Simulation summary

1. Sc3Sn (P63/mmc), on the lattice of Ti3Sn: CHGNet 0.3.0 (machine-learned potential) frequency of the lowest Γ-point optical mode (negative values denote imaginary frequencies) 75.91 1/cm
2. Y2MnCo3 (P63/mmc): r2SCAN with spin–orbit coupling μ_orb of Co (spins ∥ c) 0.084 μB, orbital moment per Co atom (M ∥ a) 0.076 μB
3. Sn3Si2 (Imm2), +0.5% uniaxial strain along [010]: DFT (PBEsol) frequency of the lowest Γ-point optical mode (negative values denote imaginary frequencies) 35.30 1/cm
4. Rh5CsS8 (No. 12): DFT (r2SCAN) effective mass of electrons at an angle of 21° to [101] 0.99 m0, electron effective mass along b 1.5 m0, effective mass of electrons at an angle of 19° to [10−1] 38 m0
5. Sc2Ga3 (Cmcm): DFT (r2SCAN) volume magnetization μ_0M 0.065 T, spin polarization of the density of states at the Fermi level 20 %
6. film of Sc5Si3 (10-10) on KZnF3 (110): r2SCAN+rVV10 shortest nearest-neighbor distance across the interface 2.02 Å, interface dipole potential -0.60 eV
7. Sr6CoC2N7 (No. 18), evaluated at temperature T = 300 K: DFT (r2SCAN) median group speed of heat-conducting phonon modes 2.3 km s⁻¹
8. Ga4Zn2Ti3 (No. 12): DFT (r2SCAN) EFG V_zz (Zn) 2.85 ×10²¹ V/m², Zn quadrupolar asymmetry parameter η_Q 0.04, Zn quadrupolar coupling constant C_Q (absolute value) 8.40 MHz, highest nuclear quadrupole resonance frequency of zinc 2.52 MHz
9. TiBaP2 (No. 166), at the lattice parameters of BaHfP2: r2SCAN+SOC density of states N(E) averaged over approximately E_F ± 0.2 eV 0.212 states/eV per atom, Fermi-surface average of v_F 4.359 10⁵ m/s
10. Ca6VO8 (Fm-3m), (100) surface: DFT (r2SCAN) surface energy γ 0.7 J/m2
11. amorphous Sn53In35Zn12 oxide: r2SCAN+rVV10 (remark: a learned potential made the glass) harmonic heat capacity at 100 K 0.163 J/(g K), harmonic heat capacity at 150 K 0.240 J/(g K), harmonic heat capacity at 200 K 0.300 J/(g K), harmonic heat capacity at 250 K 0.344 J/(g K), harmonic heat capacity at 300 K 0.376 J/(g K), harmonic heat capacity at 400 K 0.417 J/(g K)
12. Ag3YSe3 (No. 148): HSE06 with spin–orbit coupling Seebeck coefficient α at 900 K without doping -534 μV K⁻¹
13. Al3Au6Eu2 (No. 167): DFT (r2SCAN) number of electrons in occupied 3p states per Al atom 2.5, centroid of the occupied Al 3p PDOS (E_F = 0) -3.68 eV
14. Mn4La2Ba2O11 (No. 65): r2SCAN+U m_e* 0.64 m0
15. Ge2P2Se6 (No. 7): r2SCAN+rVV10 shifted to the HSE06 gap calculated optical absorption onset relative to E_g 0.19 eV, direct-transition absorption onset at α = 10 × 10⁴ cm⁻¹ 2.76 eV, direct contribution to the absorption coefficient at 589 nm 0.00 per μm, ideal solar cell efficiency for a 0.5 μm thick absorber with direct absorption only 13.7 %
16. barium hexaselenohypodiphosphate (No. 14), point defect Sb_{Se}, atomic position 4e: 0.33, 0.52, 0.26: r2SCAN+rVV10 with HSE06 band edges (3+/2+) thermodynamic transition level above the valence band edge 0.31 eV, (3+/2+) thermodynamic transition level below the conduction band edge 2.82 eV, (2+/+) thermodynamic transition level above the valence band edge 0.40 eV, (2+/+) thermodynamic transition level below the conduction band edge 2.73 eV, (+/0) thermodynamic transition level above the valence band edge 1.00 eV, (+/0) thermodynamic transition level below the conduction band edge 2.13 eV
17. CrSb2F (I4/mmm): DFT (r2SCAN) net magnetic moment μ 0.0 Bohr magnetons per atom
18. Zn8MoTa3 (No. 156): DFT (r2SCAN) electronic density of states N(E_F) with SO coupling 0.38 per eV per atom
19. film of ErSb (100) on Cu (100), coincidence cell 4: r2SCAN+rVV10 work of interfacial separation 1.92 J/m2, shortest nearest-neighbor distance across the interface 2.56 Å, junction contact potential -0.479 eV
20. Zn4Au3Ca2Ge (No. 115): DFT (r2SCAN) color coordinate L* 88, CIELAB red-green coordinate a* -3, yellowness (b*) 4, CIELAB chroma C* 5
21. RuTiSi (No. 62): DFT (r2SCAN) atomic volume 14 Å³/atom; vs measured: RuTiSi (Ima2): volume = 14.16 Å³/atom (diffraction)
22. C14H15IO4S (P-1): r2SCAN+rVV10 atomic volume 10 Å³/atom
23. InZn3AgS5 (No. 1): DFT (r2SCAN) max. EO coefficient r_ij 2.61 pm/V, max. electro-optic FOM (n³r) 36.8 pm/V, max. EO figure of merit n³r/ε_r (ε_r parallel to the field) 4.03 pm/V
24. film of Ta (110) on GaAs (110): r2SCAN+rVV10 shortest nearest-neighbor distance across the interface 2.48 Å, interface dipole potential 0.777 eV